Computed values

According to r2SCAN, tetragonal RaNa2SiO4 in I-42m has an enthalpy of formation of -2.6 eV atom⁻¹. At the PBE level, CsTlTiF6 in P3m1 shows a calculated direct band gap of 4.131 eV. At the rVV10 level, trigonal GeScSb3S7 in P3m1 shows an enthalpy of formation of -0.7 eV atom⁻¹. According to r2SCAN, cubic BiAuSrBa in F-43m has an enthalpy of formation of -1.0 eV atom⁻¹. According to r2SCAN+rVV10, the point defect Na(Cd) in orthorhombic CdTlI3 in Pnma has a Huang-Rhys factor of the defect of 83.1 and an emission FWHM at room temperature of 0.52 eV. At the BEEF-vdW level, rhombohedral EuCaNH in R-3m shows an enthalpy of formation of -0.8 eV atom⁻¹. At the PBE level, orthorhombic CrZrB4 in Cmmm shows a net magnetic moment μ of 0.0 μB/atom. According to r2SCAN, cubic FePbGeTaO6 in F-43m has a largest local magnetic moment (spin contribution) of 4.140 Bohr magnetons. According to HSE06, cubic RhBiTe in P213 has a bulk modulus calculated with the HSE06 hybrid functional of 109 GPa, a HSE06 shear modulus G of 65 GPa and an E (HSE06) of 163 GPa. According to HSE06, PrOF in R-3m (remark: 4f levels left out) has a calculated electronic band gap of 5.9 eV. According to r2SCAN, InAlN2 in P3m1 has a cell volume per atom of 13 Å³/atom. According to r2SCAN, tetragonal Y4SiAs2Br in I4/mmm has a cell volume per atom of 25 Å³/atom. According to PBE, the (111) surface of fluorite-type CoSi2 (18.6 Å thin film) has a ⟨dNN⟩ of 2.311 Å, a height difference between the highest and lowest nuclei in the film of 16.88 Å and a separation of the closest pair of atoms of 2.292 Å. At the PBEsol level, gamma-CuTi ((001) biaxial strain, ε = +1%) shows a strain perpendicular to the (001) plane of -1.094 %. According to PBEsol, 1T-MnLi2O2 has a calculated electronic band gap of 1.0 eV. At the r2SCAN level, monoclinic HfC2N4 in C2/c shows a density of 3.76 g cm⁻³, an energy above the convex hull of competing phases of 41 meV/atom and a cohesive energy of 6.43 eV atom⁻¹. According to HSE06@PBE, wurtzite BN (pressure: 10 GPa) has a calculated direct band gap of 10.12 eV. Measurements on BN (hexagonal (h-BN), P63/mmc) find a smallest direct gap of 6.45 eV (film, doped, 300 K, photocurrent excitation spectroscopy). At the r2SCAN level, Na3ScCl6 in R-3 shows a cell volume per atom of 25 Å³/atom. According to PBEsol, tetragonal AlRuTa2 in I4/mmm (same cell size and shape as Ta2RuCu) has a ⟨dNN⟩ of 2.745 Å and a ⟨dNN⟩ (Al site, 12-fold coordination) of 2.767 Å. At the r2SCAN level, triclinic Na2S2O8 in P-1 shows a static k value of 5. At the r2SCAN+rVV10 level, rhombohedral Hf2GeTe2 in R-3m shows a net magnetic moment μ of 0.0 μB/atom. At the PBEsol level, C15 Rh2Y shows a ρ(300 K) of 25 uOhm cm. At the PBEsol level, rhombohedral ScBiO3 in R3c (remark: doubtful) shows a harmonic average of the effective mass of holes over crystal directions of 1.983 m_0. At the r2SCAN level, cubic AgMo3 in Pm-3m shows a lowest zone-center optical phonon frequency (negative if imaginary) of 157.8 cm^-1, an electron-phonon coupling parameter of 0.491 and a 300 K electron mean free path of 7.016 nm.